Calculated properties

LiAgC2 (space group #187), biaxial ε_∥ = -3%, (0001) plane
functional: HSE06 hybrid DFT
theoretical electronic band gap: 2.18 eV

AgSn2 (space group #12)
functional: HSE06 hybrid DFT
theoretical electronic band gap: 0.00 eV

NbPd2Sn (space group #225)
functional: HSE06 hybrid DFT
theoretical electronic band gap: 0.00 eV

Ga1.25V0.75O3 (space group #15), chemically disordered alloy
functional: HSE06 hybrid DFT
theoretical electronic band gap: 2.79 eV

RuPt (space group #51), in the unit cell of FePt
functional: PBEsol+DMFT
theoretical electronic band gap: 0.00 eV

Na2LaBiTeS3 (space group #6)
functional: HSE06 hybrid DFT
theoretical electronic band gap: 2.46 eV

C5OsSe5 (space group #15)
functional: DFT-LDA
theoretical electronic band gap: 0.97 eV

FeCuGe4 (space group #140)
functional: r2SCAN meta-GGA
theoretical electronic band gap: 0.00 eV

NaAc(CN2)2 (space group #97)
functional: r2SCAN meta-GGA
theoretical electronic band gap: 3.97 eV

Sn2Si3 (space group R3m)
functional: AM05
theoretical electronic band gap: 0.00 eV

HgBe3S2Se2 (space group #25), biaxial ε_∥ = -1.6%, (001) plane
functional: GW (G₀W₀@PBE)
theoretical electronic band gap: 2.30 eV

Cs2CdSnBr6 (space group #225)
functional: r2SCAN+rVV10
theoretical electronic band gap: 1.44 eV

RbInI4O12 (space group #5), (001) in-plane biaxial strain of +1%, no out-of-plane cell relaxation
functional: M06-HF
theoretical electronic band gap: 11.07 eV

Au3TaTe4 (space group P-43m)
functional: HSE06 hybrid DFT
theoretical electronic band gap: 1.82 eV

AgSbSe2 (space group C2/c)
functional: r2SCAN+rVV10
theoretical electronic band gap: 0.70 eV
observed: AgSbSe2 (Fm-3m): band gap = 0.58 eV (298 K)

HgGaSbTe (space group R3m)
functional: HSE06 hybrid DFT
theoretical electronic band gap: 0.15 eV

C14H8N6O4Pb (space group #18)
functional: HSE06 hybrid DFT
theoretical electronic band gap: 2.98 eV

SrAlGa4 (space group P6/mmm)
functional: HISS
theoretical electronic band gap: 0.00 eV

VCo3In2 (space group P4/mmm)
functional: r2SCAN meta-GGA
theoretical electronic band gap: 0.00 eV

Ca2Bi2O2Se3 (space group C2/m)
functional: DD-r2SCANH with spin-orbit coupling
theoretical electronic band gap: 1.14 eV

MgRh4Al3 (space group #123)
functional: MGGAC
theoretical electronic band gap: 0.00 eV

Ti3NbCu2 (space group #123)
functional: HSE06 hybrid DFT
theoretical electronic band gap: 0.00 eV

In2HfCl6 (space group P-3m1)
functional: DD-RSH-CAM
theoretical electronic band gap: 4.54 eV

Y0.875Bi0.125VO4 (space group I41/amd), random alloy
functional: HSE06 hybrid DFT
theoretical electronic band gap: 4.25 eV

Bi2ZnCrO6 (space group Cm)
functional: HSE06 hybrid DFT
theoretical electronic band gap: 2.34 eV

HfPd3In2 (space group #65)
functional: r2SCAN meta-GGA
theoretical electronic band gap: 0.00 eV

GeSiC (space group #109)
functional: HSE06 hybrid DFT
theoretical electronic band gap: 0.00 eV

ordered Ga0.25Al0.75N (space group #215), biaxial ε_∥ = +1.5%, (001) plane
functional: vdW-DF2
theoretical electronic band gap: 2.99 eV
observed: Ga0.25Al0.75N (alloy, wurtzite, P63mc): band gap = 5.25 eV (film, 300 K, deep-UV photoluminescence)

Rb2Mg(H2P2O7)2·2H2O (space group #2)
functional: HSE06 hybrid DFT
theoretical electronic band gap: 7.29 eV

LaLuMg2 (space group #225)
functional: r2SCAN meta-GGA
theoretical electronic band gap: 0.00 eV

C11H12OS2 (space group #2)
functional: r2SCAN+rVV10
theoretical electronic band gap: 2.15 eV

MgBeCd2Te4 (space group #8), (010)-oriented surface, film 8.8 angstroms in thickness
functional: HSE06 hybrid DFT
theoretical electronic band gap: 2.71 eV